Computed values

Q: What does LDA give for CrPt2 in Cm (remark: doubtful: it includes the strain energy of another functional's geometry)?
A: The E_form is -0.03 eV per atom.

Task: estimate the r2SCAN+SOC result for AlCaGePt₂ in P4/nmm.
Answer: E_form -0.97 eV per atom

Q: What does r²SCAN give for N₄SnSr₄ in P1̄?
A: The E_form is -0.69 eV per atom.

Q: What does rVV10 give for BrGaI in C2/m?
A: The E_form is -0.86 eV per atom.

Q: What does r²SCAN give for GeNi₂SiY₂ in P6̄m2 (remark: doubtful: it relaxed to a cell whose proportions differ from the given one's by over 8%)?
A: The E_form is -0.81 eV per atom.

Q: What does TM give for Cl₃F₃GaTl in P1?
A: The E_form is -1.59 eV per atom.

Q: What does r2SCAN+rVV10 give for Br₆CuTcTl in P312?
A: The E_form is -0.57 eV per atom.

Task: estimate the r2SCAN+rVV10 result for BiCa₃P in Pmmn.
Answer: E_form -1.21 eV per atom

Q: What does r²SCAN give for InIrO in P-3?
A: The E_form is -0.97 eV per atom.

Q: What does r2SCAN+SOC give for BaCu₂Ge₂La in P4mm?
A: The E_form is -0.51 eV per atom.

Q: What does PET-OMat-S (machine-learned potential) give for Mg₆S₅Te in P31m?
A: The E_form is -1.32 eV per atom.

Task: estimate the r2SCAN+U result for CuPd2O4 in Fd-3m.
Answer: E_form -0.56 eV per atom

Task: estimate the AM05 result for CsKCd2Cl4Br2 in I4/mmm (remark: doubtful: it includes the strain energy of another functional's geometry).
Answer: E_form -1.33 eV per atom

Q: What does r²SCAN give for TiIrSi in Pnma?
A: The E_form is -1.07 eV per atom.

Task: estimate the WC result for O₃SnSr in R3̄ (remark: doubtful: it includes the strain energy of another functional's geometry).
Answer: E_form -2.39 eV per atom

Task: estimate the vdW-DF-cx result for Ba₂GdInSe₅ in Cmc2₁.
Answer: E_form -1.69 eV per atom

Q: What does r²SCAN give for MgPb₂Se₅Sn₂ in R3m?
A: The E_form is -0.69 eV per atom.

Task: estimate the r²SCAN result for MgHgZn2S4 in R3m.
Answer: E_form -0.94 eV per atom

Task: estimate the r²SCAN result for BaH₃Na in Pnma.
Answer: E_form -0.47 eV per atom

Q: What does GGA-PBEsol give for Rh₂Sc₂Zn in Immm?
A: The E_form is -0.75 eV per atom.

Q: What does GGA-PBEsol give for Ir₃Pt₄RhSc₄Zn₄ in P4̄3m?
A: The E_form is -0.77 eV per atom.

Q: What does GGA-PBEsol give for PtNiCu3Al5 in Cm?
A: The E_form is -0.48 eV per atom.

Task: estimate the PET-OMat-S (machine-learned potential) result for Hf₆NiPt in Pm3̄.
Answer: E_form -0.27 eV per atom

In the lab, SiSe2 (Ibam) shows a formation enthalpy of -180 kJ/mol (298 K, thermochemical tables).
Task: estimate the SCAN result for SiSe2 in Pa-3 (remark: doubtful: it includes the strain energy of another functional's geometry).
Answer: E_form 0.03 eV per atom

Q: What does MS-PBEl give for HfO₄Pt in Cmmm (optimized from a Cmmm geometry) (remark: doubtful: it includes the strain energy of another functional's geometry)?
A: The E_form is -1.90 eV per atom.

Q: What does r2SCAN+rVV10 give for Cu₂I₆Tc in R3̄?
A: The E_form is -0.18 eV per atom.

In experiments on Sr(BF4)2 (phase not stated), the formation enthalpy is -921 kcal/mol (298 K).
Task: estimate the r²SCAN result for Sr(BF4)2 in P-4n2.
Answer: E_form -3.44 eV per atom

Q: What does HSE give for Mo₃Ta in P4/nmm (remark: doubtful: it includes the strain energy of another functional's geometry)?
A: The E_form is -0.16 eV per atom.

Q: What does GGA-PBEsol give for 6H-BaFeO₃?
A: The E_form is -2.08 eV per atom.

Task: estimate the r2SCAN+rVV10 result for C20H14ClFeNO2 in P-1.
Answer: E_form -0.06 eV per atom

Q: What does r²SCAN give for InIrY₂ in P4/mmm?
A: The E_form is -0.76 eV per atom.

Task: estimate the r2SCAN+D3(BJ) result for Cl₆GeHg in R3̄.
Answer: E_form -0.83 eV per atom